First-principles data

Within HSE06 + spin-orbit coupling, Cu$_2$Se$_2$SnTe$_2$Zn in C2, no. 5 is found to have a undoped conductivity over relaxation time (300 K) of 5.7e-05 ×10¹⁸ per Ω m s, a undoped conductivity over relaxation time (600 K) of 0.024 ×10¹⁸ per Ω m s and a undoped conductivity over relaxation time (900 K) of 0.25 ×10¹⁸ per Ω m s.
Nb3WCo2Si4 in C2 was studied in N12, where its calculated band gap equals 0.00 eV.
Cd2Al4S7 in Fmm2 was studied in r2SCAN+rVV10, where its bulk modulus equals 41 GPa.
Ti$_3$AlC$_2$ (0001) deposited on bcc W (110), lattice match 2 was studied in r2SCAN+rVV10, where its work of separation equals 5.58 J/m², its shortest distance across equals 2.75 Å and its contact potential equals -0.120 eV.
The (100) surface of HPN2 in P212121 (7.0 Å film) was studied in HISS, where its surface electron affinity equals 3.31 eV.
Al$_2$NiPt in P4/mmm, no. 123 (+3% shear strain between [100] and [001]) was studied in LDA, where its density of states within about 0.2 eV of the Fermi level equals 0.403 states/eV per atom, its mean Fermi velocity equals 6.765 10⁵ m/s, its energy relative to the unstrained cell equals 4.057 meV/atom and its shear stress equals 3.404 GPa.
Within r2SCAN+rVV10, C10H6N2S2 in C2/c is found to have a volume of 10.8 Å³/atom. In the lab, C10H6N2S2 (C2/c) shows a volume of 11.16 Å³/atom (150 K, diffraction).
wurtzite boron nitride was studied in r2SCAN (remark: signs depend on the cell's orientation), where its piezoelectric strain coefficient (d15) equals 1.2 pC/N, its piezoelectric strain coefficient (d31) equals 0.5 pC/N and its piezoelectric strain coefficient (d33) equals -1.2 pC/N.
Within r2SCAN+rVV10, AuBa$_2$NZn in P2$_1$/m, no. 11 is found to have an interband ε2 (0.5 eV) of 29, an interband ε2 (0.75 eV) of 19, an interband ε2 (1 eV) of 9.1, an interband ε2 (1.25 eV) of 7.2, an interband ε2 (1.5 eV) of 6.5 and an interband ε2 (2 eV) of 5.5.
Within r2SCAN, Reuss's bound at 300 K, Ni8Si in I4/mmm is found to have a Reuss bulk modulus at 300 K by r2SCAN of 213.8 GPa.
Within PET-OMAD-S (machine-learned potential), PtRu in P4/mmm, no. 123 is found to have a volume of 14.1 Å³/atom.
Ag$_2$CdGeSeTe$_3$ in Cm, no. 8 (at 300 K) was studied in r2SCAN+rVV10, where its lattice thermal conductivity within one 100 nm grain (a) equals 0.52 W/(m K), its lattice thermal conductivity within one 100 nm grain (b) equals 0.53 W/(m K) and its lattice thermal conductivity within one 100 nm grain (c) equals 0.40 W/(m K).
GdHS in P4/nmm, no. 129 (at 2 GPa) was studied in r2SCAN, where its magnetic moment equals 2.33 μB/atom.
Within HSE06, AgF$_6$FeK$_2$ in Fm$\bar{3}$m, no. 225 is found to have a calculated least direct gap of 3.31 eV.
BaLiScTe$_3$ in Cmcm, no. 63 was studied in r2SCAN+rVV10, where its hole mass (along c) equals 0.21 m_e, its hole mass (along a) equals 0.66 m_e and its hole mass (along b) equals 1.3 m_e.
CaAl$_4$O$_7$ (100) deposited on SrAgP (10$\bar{1}$2) was studied in r2SCAN+rVV10, where its work of separation equals 0.92 J/m², its shortest distance across equals 2.39 Å and its interface dipole equals -0.70 eV.
ordered Cs$_2$Mg$_{0.5}$Cd$_{0.5}$Pb in C2/m, no. 12 was studied in HSE06, where its calculated least direct gap equals 0.50 eV, its calculated band gap with spin-orbit coupling equals 0.35 eV and its calculated least direct gap with spin-orbit coupling equals 0.62 eV.
Within r2SCAN, B$_2$FeW$_2$ in Immm, no. 71 is found to have an interband ε2 (3 eV) of 16 and an interband ε2 (5 eV) of 14.
Within r2SCAN, Bi$_3$CuO$_6$ in P2/m, no. 10 is found to have a gap slope with pressure of 14.2 meV/GPa, a calculated gap slope with log volume of -1.24 eV, a calculated least direct gap slope with log volume of -0.13 eV and a hydrostatic bulk modulus of 87.3 GPa.
Within r2SCAN, MgMnSn in P4/nmm, no. 129 is found to have a formation energy of -0.17 eV/atom.
Within MACE-MPA-0 (machine-learned potential), 15R-zinc monosulfide (+1.2% uniaxial strain along [11-20]) is found to have an energy relative to the unstrained cell of 0.751 meV/atom and a uniaxial stress, positive in tension of 0.987 GPa.
CoFe$_5$ in Cmmm, no. 65 was studied in r2SCAN, where its formation energy equals -0.09 eV/atom.
sulvanite-type Cu3TaS4 in P-43m (at 300 K) was studied in r2SCAN, where its median free path (heat carriers) equals 74 nm, its median speed (heat carriers) equals 1.9 km/s and its median lifetime (heat carriers) equals 23 ps.
B$_4$MoY in Pbam, no. 55 was studied in r2SCAN + spin-orbit coupling (remark: The undoped crystal's own electrons and holes change the coefficient by 10 μV/K or more up to 10¹⁸ per cm³ at 300 K, up to 10¹⁹ at 600 K and up to 10²⁰ at 900 K, and the second set's often at heavier doping and lower temperature too. Those values, of which some even have their sign reversed, hang on the gap, and on giving electrons and holes the same relaxation time. r2SCAN usually makes a gap too narrow. HSE06 gives these bands a gap of 0.54 eV), where its undoped conductivity over relaxation time (300 K) equals 0.011 ×10¹⁸ per Ω m s, its undoped conductivity over relaxation time (600 K) equals 0.75 ×10¹⁸ per Ω m s and its undoped conductivity over relaxation time (900 K) equals 3.6 ×10¹⁸ per Ω m s.